Calculated properties

Ce(HSeO$_{3}$)(SeO$_{3}$) (space group Pca2$_{1}$, orthorhombic) | r²SCAN+rVV10 | ΔE$_{hull}$: 30 meV atom⁻¹ | cohesive energy E$_{c}$: 4.63 eV/atom | D$_{calc}$: 4.73 g/cm³
WC-type MoP(0001)/trigonal Ge$_{2}$Sb$_{2}$Te$_{5}$(0001) interface | r²SCAN+rVV10 (remark: this method failed a lab check: work of separation) | work of separation: 2.74 J m⁻²
Sc4CoRh3 (space group P4/mmm) | DFT (r2SCAN) | interband imaginary permittivity ε″ at 0.5 eV: 91 | interband imaginary permittivity ε″ at 0.75 eV: 50 | interband imaginary permittivity ε″ at 1 eV: 36 | interband imaginary permittivity ε″ at 1.25 eV: 25 | interband imaginary permittivity ε″ at 1.5 eV: 19 | interband imaginary permittivity ε″ at 2 eV: 11
Cd$_{4}$OS$_{3}$ (space group Pmn2$_{1}$, orthorhombic), mobile electrons | HSE06 + spin-orbit coupling | absolute Seebeck coefficient S(T = 600 K) at doping level N = 1e+18 cm⁻³: -357 uV/K | absolute Seebeck coefficient S(T = 600 K) at doping level N = 1e+19 cm⁻³: -173 uV/K | absolute Seebeck coefficient S(T = 600 K) at doping level N = 1e+20 cm⁻³: -54 uV/K
Ba$_{2}$Ca$_{2}$OSe$_{2}$F$_{2}$ (space group I4/mmm, tetragonal) | DFT (r2SCAN) | average net Bader charge per Ba atom: 1.61 e | average net Bader charge per Ca atom: 1.47 e | average net Bader charge per O atom: -1.51 e | average net Bader charge per Se atom: -1.47 e | average net Bader charge per F atom: -0.86 e
Ba$_{13}$Sn$_{8}$Si$_{6}$As$_{22}$ (space group I$\bar{4}$2m, tetragonal), Ba-on-Sn antisite, in the growth that favours it most | r²SCAN+rVV10 with HSE06 band edges | formation energy ΔE$_{f}$ with the Fermi level at the center of the bandgap: 0.93 eV
lithium zinc arsenide (LiZnAs) (space group P6$_{3}$/mmc, hexagonal) | DFT (PBEsol) | directional harmonic mean hole mass ⟨1/m$_{h}$*⟩⁻¹: 0.157 m_e | G$_{H}$: 22.77 GPa | E$_{VRH}$: 58.46 GPa | second-order elastic constant C$_{11}$: 142.2 GPa | second-order elastic constant C$_{12}$: 76.08 GPa
strontium tantalum oxide (Sr$_{2}$Ta$_{2}$O$_{7}$) (space group Cmcm, orthorhombic), at 10 GPa | DFT (r2SCAN) | V/N: 13.0 Å³/atom [observed: Sr2Ta2O7 (Cmc21) at ambient pressure: volume 13.84 Å³/atom (diffraction)]